Simulation summary

formula & space group & observed & method & remark & bulk modulus K [GPa] \\
\hline
tetragonal MoFe2O6 & P42/mnm & - & r2SCAN+U & - & 206 \\
orthorhombic CsSeCN (cesium selenocyanate) & Pnma & - & r2SCAN+rVV10 & - & 16 \\
monoclinic ZnCdMg4S6 & P2/m & - & PBEsol & - & 82 \\
orthorhombic SnZnTi & Cmmm & - & r²SCAN & - & 101 \\
rhombohedral Zr3HfO & R-3 & - & r²SCAN & - & 132 \\
tetragonal SnSr5Si2 & I4/mcm & - & r²SCAN & - & 33 \\
tellurobismuthite (bismuth(III) telluride) & - & bulk modulus = 32.5 GPa (alpha, rhombohedral tetradymite) & rev-vdW-DF2 & - & 29 \\
orthorhombic In2Rh3Mg3 & Pmmm & - & r²SCAN & - & 111 \\
TlRh2O4 & P21/m & - & r²SCAN & - & 84 \\
rhombohedral InMg2SbO6 & R3 & - & r²SCAN & - & 167 \\
Sc4RhAg2In & R-3m & - & r²SCAN & - & 95 \\
WPtGe & Pnma & - & PET-OMat-S (machine-learned potential) & - & 218 \\
hexagonal ScNaTe2 & P63/mmc & - & PBEsol & - & 36 \\
Al10As5P3Sb2 & Pm & - & PET-OMat-S (machine-learned potential) & - & 70 \\
monoclinic AgLa3Sb2Te2 & Cc & - & r2SCAN+rVV10 & - & 60 \\
triclinic Sn2Te3 & P-1 & - & r2SCAN+rVV10 & - & 17 \\
monoclinic FeMnGe2 & P21 & - & r²SCAN & - & 92 \\
Nb3Ru4Al & P4/mmm & - & PBEsol & - & 241 \\
La4IrSeS2 & P2/m & - & r2SCAN+rVV10 & - & 74 \\
Ga2Si4O11 & P-1 & - & r2SCAN+rVV10 & - & 68 \\
orthorhombic IrCu2O6 & Pnnm & - & r²SCAN & - & 116 \\
tetragonal AuCo2Zr2 & P4/mbm & - & EAM (force field) & doubtful: it relaxed to a cell whose proportions differ from the given one's by over 8% & 150 \\
tetragonal Mo2MgSi2 & P4/mbm & - & PBEsol & - & 183 \\
rhombohedral PtZrSi2 & R-3m & - & HSE06 & - & 164 \\